Simulation summary

NaSr2LaS4 (sodium strontium lanthanum sulfide) (P2/m, no. 10), neutral Sr-site vacancy (site 2 of 2), 32-atom simulation cell by HISS => calculated widest band gap in the vicinity of the Fermi level 1.788 eV, calculated energy gap between occupied and unoccupied states 0.544 eV, total spin moment ms of the cell 2 μB, maximum spin magnetic moment on a single atom 0.438 μB
ScInS2 (scandium indium sulfide) (P63/mmc, no. 194), Te substitutional on S, 1/16 substitution by DFT (r2SCAN) (remark: doubtful: the cells may differ in a second way, such as a distortion that only some of them made, so their differences needn't come from the stated change) => calculated widest band gap in the vicinity of the Fermi level 1.013 eV, calculated energy gap between occupied and unoccupied states 1.013 eV
Be2Cd2Zn3S7 (beryllium cadmium zinc sulfide) (Cm, no. 8), In substitutional on Cd (site 2 of 2), 1/6 substitution by DFT (r2SCAN) => calculated widest band gap in the vicinity of the Fermi level 1.738 eV, calculated energy gap between occupied and unoccupied states 0.197 eV
GaAlSb2 (P-4m2) by TM => calculated widest band gap in the vicinity of the Fermi level 0.795 eV, calculated energy gap between occupied and unoccupied states 0.795 eV
Ca2Ta2O7 (Fd-3m), Ni substituting for Ca, 1 in 8 by DFT (PBEsol) => calculated widest band gap in the vicinity of the Fermi level 0.953 eV, calculated energy gap between occupied and unoccupied states 0.279 eV
Ca3CuRhO6 (calcium copper rhodium oxide) (C2/c, no. 15), neutral O self-interstitial, 44-atom simulation cell by hybrid DFT (HSE06) (remark: doubtful) => calculated widest band gap in the vicinity of the Fermi level 1.404 eV
KTaO3 (C2/m), Ti substituting for Ta (5-fold site), 25% Ti by RS-DDH => calculated widest band gap in the vicinity of the Fermi level 3.716 eV, calculated energy gap between occupied and unoccupied states 2.174 eV, total spin moment ms of the cell 1 μB, maximum spin magnetic moment on a single atom 0.379 μB [experiment: KTaO3 (Pm-3m): band gap = 3.5 eV (n-type)]
FrNiBr3 (P63/mmc), neutral Fr interstitial, 30-atom cell by HSE03 => calculated widest band gap in the vicinity of the Fermi level 2.170 eV, calculated energy gap between occupied and unoccupied states 0.000 eV, total spin moment ms of the cell 11 μB, maximum spin magnetic moment on a single atom 1.640 μB
NaTl3Br4 (sodium thallium bromide) (Cmmm, no. 65), neutral Tl-site vacancy (site 2 of 2), 32-atom simulation cell by hybrid DFT (HSE06) (remark: doubtful: the k-mesh, or the interpolation on it, may be too coarse) => calculated widest band gap in the vicinity of the Fermi level 2.940 eV
In4Ga2P3As3 (Pm) by hybrid DFT (HSE06) => calculated widest band gap in the vicinity of the Fermi level 0.884 eV, calculated energy gap between occupied and unoccupied states 0.884 eV
YScN2 (C2/m) by hybrid DFT (HSE06) => calculated widest band gap in the vicinity of the Fermi level 1.018 eV, calculated energy gap between occupied and unoccupied states 1.018 eV
orthorhombic barium titanate, Mg substitutional on Ti, 1/8 substitution by r2SCAN+rVV10 (remark: doubtful: the moment doesn't fit the electron count, so bands are partly filled on this k-mesh) => calculated widest band gap in the vicinity of the Fermi level 2.551 eV, calculated energy gap between occupied and unoccupied states 0.000 eV [experiment: undoped BaTiO3 (P4mm): band gap = 3.1 eV (powder, diffuse reflectance)]
PtSe (platinum selenide) (P42/m, no. 84), neutral Pt-site vacancy (site 1 of 3), 32-atom simulation cell by TASK => calculated widest band gap in the vicinity of the Fermi level 0.226 eV, calculated energy gap between occupied and unoccupied states 0.000 eV
MgAg2TiSe4 (magnesium silver titanium selenide) (I-4, no. 82), neutral Ti on the Mg site, 32-atom simulation cell by DFT (PBEsol) (remark: doubtful: the moment doesn't fit the electron count, so bands are partly filled on this k-mesh) => calculated widest band gap in the vicinity of the Fermi level 0.856 eV, calculated energy gap between occupied and unoccupied states 0.000 eV
β-Sr2SiO4 (P21/c), In substituting for Si, 1 in 4 by DFT (r2SCAN) => calculated widest band gap in the vicinity of the Fermi level 2.866 eV, calculated energy gap between occupied and unoccupied states 1.112 eV
Pb6SSe3Te2 (P4mm) by DD-RSH-CAM+SOC => calculated widest band gap in the vicinity of the Fermi level 0.225 eV, calculated energy gap between occupied and unoccupied states 0.225 eV